Calculated properties

At the B1WC level, fcc Ar [Fm-3m] (at 4 GPa) shows a calculated lowest direct band-gap energy E_dir of 10.65 eV. As measured, Ar (solid, Fm-3m) at ambient pressure has a band gap of 14.16 eV.
At the DFT-LDA level, cubic PbSrInSbO6 [F-43m] shows a calculated lowest direct band-gap energy E_dir of 1.339 eV.
At the TPSSh level, monoclinic Cd2Hg2ZnSe3S2 [Cm] (+2% biaxial strain in the (100) plane) shows a calculated lowest direct band-gap energy E_dir of 0.805 eV.
According to GW (G0W0 from HSE06), ZrNiGe half-Heusler (-1.5% biaxial strain in the (001) plane) has a calculated lowest direct band-gap energy E_dir of 1.889 eV.
At the DFT (PBEsol) level, orthorhombic Cs2CdS2 (cesium cadmium sulfide) [Ibam] (+1.6% biaxial strain in the (010) plane, other dimensions held) shows a calculated lowest direct band-gap energy E_dir of 2.232 eV.
At the hybrid DFT (HSE06) level, trigonal TiSi2C3(11-20) [P3m1] (6.3 Å film) shows a calculated lowest direct band-gap energy E_dir of 1.756 eV.
At the DD-RSH-CAM level, tetragonal MgTa2O6 (magnesium tantalum oxide) [P4_2/mnm] (-3% uniaxial strain along [110]) shows a calculated lowest direct band-gap energy E_dir of 5.624 eV. In the lab, MgTa2O6 (P42/mnm) shows an optical gap of 4.28 eV (at an unstated temperature, from the absorption edge in transmission, on a single crystal).
According to DFT-LDA, cubic Li-Ta-Pt-Zn compound LiTaPtZn [F-43m] has a calculated lowest direct band-gap energy E_dir of 1.207 eV.
According to DD-r2SCANH, α-HgS (at 1 GPa) has a calculated lowest direct band-gap energy E_dir of 2.430 eV. As measured, HgS (hexagonal, P3121) at ambient pressure has a band gap of 2.0 eV (300 K).
At the TASK level, Rb2AuCuSe2 [C2/m] (-2% uniaxial strain along [001]) shows a calculated lowest direct band-gap energy E_dir of 2.327 eV.
According to hybrid DFT (HSE06), a (11-20)-oriented surface of rhombohedral Rb4BeP2 (rubidium beryllium phosphide) [R-3m] (8.6 Å film) has a calculated lowest direct band-gap energy E_dir of 0.735 eV.
At the BEEF-vdW level, rhombohedral Lu3Ga2Al2N7 (lutetium gallium aluminum nitride) [R3m] shows a calculated lowest direct band-gap energy E_dir of 1.254 eV.
At the r2SCAN-L level, the (11-20) surface of CuGeAsS [R3m] (9.6 Å film) shows a calculated lowest direct band-gap energy E_dir of 0.373 eV.
According to hybrid DFT (HSE06), monoclinic SrRuCdH6 (strontium ruthenium cadmium hydride) [Cm] has a calculated lowest direct band-gap energy E_dir of 3.569 eV.
According to TPSSh, monoclinic CsKSe (cesium potassium selenide) [C2/m] (on the lattice of CsTlSe) has a calculated lowest direct band-gap energy E_dir of 2.342 eV.
According to evGW0@PBEsol, tetragonal AuGaSnSe4 (gold gallium tin selenide) [I-4] has a calculated lowest direct band-gap energy E_dir of 1.206 eV.
At the HSE06+D3(BJ) level, C10H4Br2N4S4 [P21/c] (at 3 GPa) shows a calculated lowest direct band-gap energy E_dir of 1.927 eV and a reciprocal of the direction-averaged inverse hole effective mass of 1.031 m0.
At the DFT (r2SCAN) level, trigonal Cs2Y2S3Te [P3m1] (-1.5% biaxial strain in the (0001) plane) shows a calculated lowest direct band-gap energy E_dir of 1.930 eV.
At the MS0 level, rhombohedral ZrS2 (zirconium sulfide) [R-3m] (-0.5% biaxial strain in the (0001) plane) shows a calculated lowest direct band-gap energy E_dir of 1.923 eV.
According to hybrid DFT (HSE06), monoclinic Cu2SiS3 [Cc] (+1.8% shear strain between [100] and [010]) has a calculated lowest direct band-gap energy E_dir of 2.514 eV, a reciprocal of the direction-averaged inverse hole effective mass of 0.762 m0, an E(ε) − E(0) of 0.690 meV/atom and a shear stress σs of 0.694 GPa. Measurements on unstrained Cu2SiS3 (Cc) find a band gap of 2.56 eV (powder).
According to M06-2X, tetragonal LaOBr [P4/nmm] (at 1.5 GPa) has a calculated lowest direct band-gap energy E_dir of 7.849 eV. In experiments on LaOBr (P4/nmm) at ambient pressure, the band gap is 5.35 eV (powder, diffuse reflectance).
According to hybrid DFT (HSE06), a 2D sheet of Ga2Si2P3Br3 has a calculated lowest direct band-gap energy E_dir of 3.090 eV.
According to hybrid DFT (HSE06), tetragonal In2AlAsSb2(100) [I-4m2] (4.4 Å film) has a calculated lowest direct band-gap energy E_dir of 1.561 eV.
At the rev-vdW-DF2 level, monoclinic HfTiRuPtSb2 [Cc] (+2.4% uniaxial strain along [010]) shows a calculated lowest direct band-gap energy E_dir of 0.874 eV.